Simulation summary

## TiP-type ZrAs in P63/mmc
DFT (r2SCAN) results
average second-order on-site IFC of Zr atoms: 153 N/m
average second-order on-site IFC of As atoms: 176 N/m

## brownmillerite barium indate, uniaxial ε_[010] = +2%, ε<sub>⊥</sub> = 0
DSH results
calculated electronic band gap: 3.06 eV
measured: Ba2In2O5 (Ima2): optical gap = 2.94 eV (at an unstated temperature, by diffuse reflectance spectroscopy, on a polycrystal)

## LiGeBO<sub>4</sub> in I-4, #82
DFT (r2SCAN) results
second-order elastic constant C<sub>16</sub>: -3.1 GPa

## SrCuRuO6 in C2
r²SCAN+U results
mean Bader basin volume V<sub>Bader</sub> of Sr: 17.5 Å3
mean Bader basin volume V<sub>Bader</sub> of Cu: 8.4 Å3
mean Bader basin volume V<sub>Bader</sub> of Ru: 9.2 Å3
mean Bader basin volume V<sub>Bader</sub> of O: 14.2 Å3